Simulation summary

compound & space group & system & method & remark & surface electron affinity χ [eV] & measured \\
\hline
mullite-type Mn$_{2}$LaO$_{5}$(1 1 0) surface & - & terminated by 2 O over Mn, La, 4 O, La, Mn, 2 O, Mn, 2 O, La and 4 O, from the bulk band edges & r2SCAN+U & - & 3.82 & - \\
FeCoLa$_{2}$O$_{6}$(10-14) surface & R-3, no. 148 & terminated by 2 O over La$_{2}$CoFeO$_{2}$, from the bulk band edges & r2SCAN+U & - & 4.01 & - \\
SrAl2O(BO3)2 & R-3c & (01-12) surface, ending in half a plane of O over half a plane of Sr, half a plane of O and B, from the bulk band edges & r²SCAN & - & 2.10 & - \\
delafossite CuScO2 & R-3m & (01-15) surface, ending in half a plane of ScO2 over Cu, from the bulk band edges & r²SCAN & - & 2.84 & - \\
W2Mo3Se10 & Cm & sheet, 2 layers & r2SCAN+rVV10 & doubtful & 3.91 & - \\
monoclinic HfO2 & P21/c & (11-1) surface, ending in O over O and O, from the bulk band edges & r²SCAN & - & 2.62 & HfO2 (phase not stated): surface electron affinity 2.7 eV \\
ScZnAgF$_{6}$(10-10) surface & P-31c, no. 163 & terminated by half a plane of Ag$_{2}$F$_{4}$ over ZnSc, from the bulk band edges & r²SCAN & - & 3.50 & - \\
alpha-SnSe & Pnma & (011) surface, ending in Sn over Se, from the bulk band edges & HSE06 & - & 3.79 & SnSe (orthorhombic (GeS-type, Pnma)): surface electron affinity 4.03 eV ((100) face, photoemission plus optical absorption) \\
Ruddlesden–Popper Zr$_{2}$Ba$_{3}$O$_{7}$(0 0 1) surface & - & terminated by O over Ba, from the bulk band edges & HSE06 & - & 0.00 & - \\
BeHgTe₂ (1 0 1) surface & I-42d, No. 122 & terminated by half a layer of Te, with Hg beneath, from the bulk band edges & r2SCAN+rVV10 & - & 4.11 & - \\
Cu$_{3}$Ga$_{2}$Se$_{6}$O$_{18}$(0 1 0) surface & P2$_{1}$/c, no. 14 & terminated by half a plane of O over Se (out of Se$_{2}$O), O, O (out of 4 O), 2 Ga (out of CuGa$_{2}$) and 4 O, from the bulk band edges & r²SCAN & - & 5.74 & - \\
K2Mn3S4 & P2/c & (001) surface, ending in half a plane of K over Mn, from the bulk band edges & r²SCAN & - & 2.90 & - \\
SnPb$_{2}$STe$_{2}$(11-20) surface & P3m1, no. 156 & 4.4 Å film & r²SCAN & - & 3.38 & - \\
Bi$_{2}$PdCs$_{2}$(1 1 0) surface & Cmcm, no. 63 & terminated by Cs over Bi and Cs, from the bulk band edges & HSE06 & - & 1.70 & - \\
C7H14AgF3O3S4Si & P21 & (001) surface, ending in H over half a plane of H, H, C and 2 H, from the bulk band edges & HSE06 & - & 0.70 & - \\
PdRb$_{2}$Br$_{4}$Cl$_{2}$(1 0 1) surface & I4/mmm, no. 139 & 11.8 Å film & PBEsol & - & 5.42 & - \\
Au$_{3}$La$_{3}$Sb$_{4}$(1 0 0) surface & I-43d, no. 220 & terminated by half a plane of La$_{2}$Au$_{2}$ over 2 Sb, from the bulk band edges & r2SCAN+rVV10 & - & 3.55 & - \\
ZnC$_{2}$O$_{4}$(0 1 1) surface & P2$_{1}$/c, no. 14 & terminated by O over O and C, from the bulk band edges & HSE06 & - & 3.69 & - \\
HgCu$_{2}$SiSeS$_{3}$(1 1 0) surface & Cm, no. 8 & terminated by half a plane of Hg over Se, from the bulk band edges & HSE06 & - & 4.09 & - \\
Zn$_{2}$BeTe$_{3}$(1 0 0) surface & Imm2, no. 44 & 10.4 Å film & PBEsol+D3 & - & 3.21 & - \\
InScO$_{3}$(01-12) surface & R-3, no. 148 & terminated by 2 O over ScIn, from the bulk band edges & HSE06 & - & 2.01 & - \\
ZnCuF$_{4}$(0 1 0) surface & C2/c, no. 15 & terminated by 4 F over Zn, from the bulk band edges & r²SCAN & - & 6.09 & - \\
Nd2CoMnO6 & P21/c & (10-1) surface, ending in O over O, O and Nd2CoMn, from the bulk band edges & r2SCAN+U & 4f levels left out & 3.98 & - \\
double perovskite TmSr$_{2}$SbO$_{6}$(0 1 0) surface & - & terminated by O over O and SrO, from the bulk band edges & r²SCAN & 4f levels left out & 2.02 & - \\
Ba2CoO4 & Pnma & (100) surface, ending in O (out of BaO) over Ba (out of BaO) and Ba, from the bulk band edges & r2SCAN+U & - & 2.04 & - \\
monoclinic NiP$_{2}$(2 0 -1) surface & C2/c, no. 15 & terminated by P over Ni, from the bulk band edges & r²SCAN & - & 4.83 & - \\
C$_{6}$H$_{12}$N$_{2}$NiO$_{6}$(1 0 1) surface & P2$_{1}$, no. 4 & terminated by H (out of CH) over OH$_{3}$ (out of CONH$_{3}$), H, half a plane of H, H, CN (out of CONH$_{3}$), CN, CH, 2 H, C (out of CH) and Ni, from the bulk band edges & HSE06 & - & 1.10 & - \\
Ba4Zr3TiO12 & P4/mmm & (101) surface, ending in half a plane of BaO over ZrO2 and BaO, from the bulk band edges & r²SCAN & - & 2.31 & - \\
NiV$_{2}$O$_{10}$P$_{2}$(1 0 -1) surface & P2$_{1}$/c, no. 14 & terminated by V over 2 O, from the bulk band edges & r2SCAN+U & - & 4.26 & - \\
Mg$_{2}$Ca$_{2}$As$_{3}$(0 1 0) surface & C2/m, no. 12 & terminated by Mg2Ca2As3 over Mg2Ca2As3, from the bulk band edges & HSE06 & - & 3.20 & - \\
MgGe$_{2}$O$_{5}$(0 0 1) surface & P-1, no. 2 & terminated by half a plane of GeO$_{2}$ over O, from the bulk band edges & HSE06 & - & 3.72 & - \\
V$_{3}$CuO$_{8}$(0 0 1) surface & P-1, no. 2 & terminated by O over O and V, from the bulk band edges & HSE06 & - & 6.20 & - \\